According to r²SCAN, titanium aluminum carbide 312 MAX phase has a ΔH_f of -0.88 eV per atom.
According to r2SCAN+D3(BJ), HfTa2Te6 (space group C2/m, no. 12) (at 3 GPa) has a mean density of states in a window of roughly ±0.2 eV centred on E_F of 0.503 states/eV per atom.
According to r²SCAN, SrCaLa2Co (space group P4/mmm) has a magnitude of e²qQ/h at the Ca site of 1.94 MHz, a frequency of the uppermost Ca NQR line of 0.416 MHz, a lanthanum electric field gradient (V_zz) of -6.37 ×10²¹ V/m², a lanthanum electric field gradient (EFG) asymmetry parameter of 0.81, a magnitude of e²qQ/h at the La site of 31.7 MHz and a frequency of the uppermost La NQR line of 6.32 MHz.
According to r²SCAN, Ti2Pt2GaBi (space group I-42d, no. 122) has a m_h* (ab plane) of 1.6 m0 and a m_h* (∥ c) of 1.5 m0.
Experiment gives Nb3S4 (P63/m) a band gap of 0 eV (a metal, no gap). At the HSE level, Nb3S4 (space group P63/m, no. 176) shows a calculated electronic band gap of 0.00 eV.
Experimentally, LaNbO4 (monoclinic fergusonite, C2/c) has a band gap of 4.35 eV (powder, UV-vis diffuse reflectance). According to evGW@r2SCAN, LaNbO4 (space group I41/a) has a calculated electronic band gap of 7.03 eV.
At the r²SCAN level, Y4Rh2Ag (space group R-3m, no. 166) shows a rhodium electric field gradient (V_zz) of 0.46 ×10²¹ V/m², a rhodium electric field gradient (EFG) asymmetry parameter of 0.00, a silver electric field gradient (V_zz) of -0.24 ×10²¹ V/m² and a silver electric field gradient (EFG) asymmetry parameter of 0.00.
According to r²SCAN, La8NiIn3 (space group P63mc, no. 186) has a lanthanum 5d occupation number per atom of 2.2, a normalized first moment of the occupied La 5d projected density of states about E_F of -1.49 eV, a lanthanum 4f occupation number per atom of 0.1, a normalized first moment of the occupied La 4f projected density of states about E_F of -1.14 eV, a nickel 3d occupation number per atom of 8.8 and a normalized first moment of the occupied Ni 3d projected density of states about E_F of -2.23 eV.
At the r2SCAN shifted to the HSE06 gap level, TbVO2(SeO3)2 (space group P21/m, no. 11) (remark: 4f levels left out) shows a direct absorption onset at α = 1 μm⁻¹ of 2.75 eV, a calculated absorption edge offset above E_g of 0.00 eV, a direct absorption onset at α = 10 μm⁻¹ of 3.17 eV, a direct optical absorption coefficient α at λ = 589 nm of 0.00 per μm and an ideal solar cell efficiency for a 0.5 μm thick absorber with direct absorption only of 7.8 %.
According to HSE, ScInSnF6 (space group P3m1, no. 156) has a calculated electronic band gap of 4.06 eV.
At the r2SCAN with HSE06 band edges level, S on the F site in BaAgSF (space group P4/nmm, no. 129) (remark: further charges may be stable) shows an E(0/-1) - E_VBM of 0.75 eV and an E_CBM - E(0/-1) of 1.77 eV.
According to r2SCAN+rVV10, cubic PtAl(100) grown on orthorhombic InPO4(011) (remark: this method failed a lab check: work of separation) has a work of interfacial separation of 1.41 J/m².
According to r²SCAN, HfTiRh2 (space group Fm-3m, no. 225) has a ΔH_f of -0.80 eV per atom.
According to HSE, Rb3CrF7 (space group P4/mbm, no. 127) has a maximum absolute site-projected moment within Cr spheres of 1.63 μ_B.
At the r2SCAN+rVV10 shifted to the HSE06 gap level, CrGeS3 (space group R-3, no. 148) shows a refractive index perpendicular to the c axis at 589 nm of 3.27 and a c-axis refractive index at 589 nm of 2.80.
According to Boltzmann equation in PET-MAD, on a structure that the potential relaxed and DFT didn't, K2Cu4O3 (space group I-4m2) (temperature: 300, grain: 20) has a directionally averaged lattice contribution to the thermal conductivity at 300 K (MLFF + BTE) of 0.83 W/(m K), a lattice thermal conductivity (LTC) along the highest-LTC direction, MLFF-based BTE, 300 K of 1.12 W/(m K), a lowest principal lattice thermal conductivity (LTC) at 300 K from a phonon BTE calculation with a machine learning potential (MLP) of 0.69 W/(m K), a highest-to-lowest directional ratio of lattice thermal conductivity κ_l at 300 K obtained by solving the BTE with a machine learning potential (MLP) of 1.63, a Tr(κ_L)/3 of the isotope-pure crystal at 300 K from the phonon Boltzmann equation with an ML interatomic potential of 0.84 W/(m K) and an average phonon linewidth-to-frequency ratio at 300 K from the Boltzmann transport equation with a machine-learned interatomic potential of 3.00 %.
According to r²SCAN, Mg14InAl (space group P4/mmm, no. 123) has a stiffness matrix element C11 of 78.5 GPa, a stiffness matrix element C12 of 17.9 GPa, a stiffness matrix element C13 of 31.5 GPa, a stiffness matrix element C33 of 63.9 GPa, a stiffness matrix element C44 of 27.6 GPa and a stiffness matrix element C66 of 19.4 GPa.
According to r²SCAN, Al26Ti47Zr27 amorphous alloy (remark: a learned potential made the glass; some cells are partly ordered) has a c_v (harmonic, 100 K) of 0.258 J/(g K), a c_v (harmonic, 150 K) of 0.343 J/(g K), a c_v (harmonic, 200 K) of 0.387 J/(g K), a c_v (harmonic, 250 K) of 0.411 J/(g K), a c_v (harmonic, 300 K) of 0.425 J/(g K) and a c_v (harmonic, 400 K) of 0.440 J/(g K).
According to r2SCAN+rVV10, 3R-zirconium dichloride (space group R3m, no. 160) (at 300 K) has a median mean free path of heat-carrying phonons of 65 nm, a median group velocity of heat-carrying phonons of 3.3 km s⁻¹ and a median phonon lifetime (heat-carrying modes) of 18 ps.
At the r²SCAN level, Ag2SnF7 (space group C2/c) shows a stiffness matrix element C46 of 4.0 GPa.
At the r²SCAN level, HfNiAs (space group P-6m2, no. 187) shows an interband imaginary permittivity ε″ at 0.5 eV of 3.5, an interband imaginary permittivity ε″ at 0.75 eV of 6.1, an interband imaginary permittivity ε″ at 1 eV of 12, an interband imaginary permittivity ε″ at 1.25 eV of 16, an interband imaginary permittivity ε″ at 1.5 eV of 21 and an interband imaginary permittivity ε″ at 2 eV of 14.
At the r²SCAN level, Ca2Pt2InGa3 (space group Cm, no. 8) shows a stiffness matrix element C46 of 2.5 GPa.
At the r²SCAN level, La4Rh3 (space group I-43d, no. 220) shows a calculated electronic band gap of 0.00 eV.
At the r2SCAN+rVV10 shifted to the HSE06 gap level, CsNaTlAs (space group Imm2, no. 44) shows a n(0) of 3.19, a clamped-ion dielectric permittivity ε(∞) of 10.2, a refractive index at 589 nm of 2.91, a birefringence in the long-wavelength limit of 1.111, an optical birefringence at 589 nm of 1.020 and a direct absorption onset at α = 1 μm⁻¹ of 0.61 eV.